Computed values

Compound	Symmetry	Case	Functional	Remark	Result	experiment
InBP$_2$O$_8$	I$\bar{4}$	-	HSE06 hybrid DFT	-	calculated direct band gap 5.96 eV	-
Nb$_4$CuSn$_2$B	I4/mcm	-	DFT (PBEsol)	-	ρ$_{calc}$ 8.68 g/cm3; density of states at the Fermi level 0.41 per eV per atom	-
CsCl-type CsBr	Pm-3m	-	HSE06@PBE	-	calculated bandgap energy 5.74 eV	band gap 7.3 eV
Ag$_2$CuAl	P3m1	-	EAM (force field)	-	lowest optical-branch frequency at the BZ center (negative for an imaginary mode) 52.55 1/cm	-
CoGa$_2$F$_9$	C2/m	-	r2SCAN+U	-	ρ$_{calc}$ 3.79 g/cm3; E$_{hull}$ (compound itself excluded from the hull) 38 meV per atom	-
Ti$_4$C$_3$N	Pm$\bar{3}$m	-	DFT (PBEsol)	-	ΔH$_f$ -1.21 eV atom⁻¹	-
Cd(OH)$_2$·H$_2$O	Cmc2$_1$	-	HSE06 hybrid DFT	-	calculated direct band gap 4.13 eV	-
ordered Sn$_{0.5}$Ge$_{0.5}$O$_2$	Pmn2$_1$	-	PBE0@PBE	-	calculated largest E$_g$ near the Fermi energy 3.237 eV; calculated E$_{gap}$ (HOMO-LUMO) 3.237 eV	-
thortveitite-type chromium(II) pyrophosphate	-	-	r2SCAN meta-GGA	-	ρ$_{calc}$ 3.58 g/cm3; E$_{hull}$ (compound itself excluded from the hull) 91 meV per atom; energy of cohesion 5.30 eV atom⁻¹	-
Ruddlesden-Popper dibarium stannate	-	-	HSE06 hybrid DFT	-	calculated direct band gap 4.81 eV; calculated E$_{gap}$ with SO coupling 4.45 eV; ρ$_{calc}$ 6.64 g/cm3; E$_{hull}$ (compound itself excluded from the hull) -31 meV per atom	Ba2SnO4 (I4/mmm): density 6.4 g/cm³ (nanostructure, experimental, nanocrystalline powder, hydrostatic in toluene)
ZnCl2	R-3m	-	DFT-LDA	doubtful	directionally averaged hole effective mass (harmonic mean) 1.520 mₑ	-
NiRh	P4/mmm	-	DFT (PBEsol)	-	ρ$_{calc}$ 11.17 g/cm3; density of states at the Fermi level 1.49 per eV per atom	-
KSnAs	Pnma	-	r2SCAN+rVV10	-	calculated bandgap energy 0.24 eV	KSnAs (P63mc): band gap 0.65 eV (powder, diffuse reflectance)
SrAs$_2$O$_6$	P$\bar{3}$1m	-	PBEsol, fully quasi-harmonic	-	full-QHA α$_V$/3 at room temperature (PBEsol) 6.3 ppm/°C	-
FeAl(PO$_4$)$_2$	P1	-	r2SCAN+U	-	net magnetic moment μ 0.00 μB per atom	-
lithium cadmium borate (LiCdBO$_3$)	P$\bar{1}$	-	r2SCAN meta-GGA	-	ΔH$_f$ -2.15 eV atom⁻¹	-
Ba$_3$ZrO$_5$	Amm2	-	HSE06 hybrid DFT	-	calculated bandgap energy 4.16 eV	-
TiWFeB2	Cmmm	-	r2SCAN meta-GGA	-	net magnetic moment μ 0.00 μB per atom	-
CaEuTe2	Pnma	-	DFT (PBE)	-	ρ$_{calc}$ 5.42 g/cm3; E$_{hull}$ (compound itself excluded from the hull) 34 meV per atom; energy of cohesion 3.81 eV atom⁻¹; density of states at the Fermi level 0.16 per eV per atom	-
YPd2Si2	I4/mmm	interstitial H	r2SCAN meta-GGA	-	binding energy of an extra hydrogen atom to the host lattice -0.56 eV; ΔV on adding one H atom 3.0 Å^3; net cell magnetic moment change ΔM for one added H atom 0.00 μB	-
delafossite copper(I) gallium oxide	R$\bar{3}$m	-	r2SCANh	-	calculated direct band gap 3.35 eV; ρ$_{calc}$ 6.34 g/cm3; E$_{hull}$ (compound itself excluded from the hull) -20 meV per atom	density 6.034 g/cm³ (X-ray); CuGaO2 (Pna21): band gap 1.47 eV (powder, diffuse reflectance absorption edge)
CaCdC$_2$O$_6$	R$\bar{3}$	-	DFT (PBEsol)	-	second-order elastic constant C$_{13}$ 68.08 GPa; second-order elastic constant C$_{33}$ 92.43 GPa; second-order elastic constant C$_{44}$ 35.26 GPa; Poisson's ratio (Voigt–Reuss–Hill average) 0.337; polycrystalline longitudinal sound velocity 5.942 km/s; isotropic aggregate V$_S$ 2.944 km/s	-
Li$_2$RuSi	F$\bar{4}$3m	-	r2SCAN meta-GGA	-	ρ$_{calc}$ 4.92 g/cm3; E$_{hull}$ (compound itself excluded from the hull) 74 meV per atom; energy of cohesion 3.86 eV atom⁻¹; density of states at the Fermi level 0.35 per eV per atom	-
hexagonal yttrium(III) oxide	P$\bar{3}$m1	-	r2SCAN meta-GGA	-	average volume per atom 13.5 A^3/atom	Y2O3 (Ia-3): volume 14.90 Å³/atom (295 K, diffraction)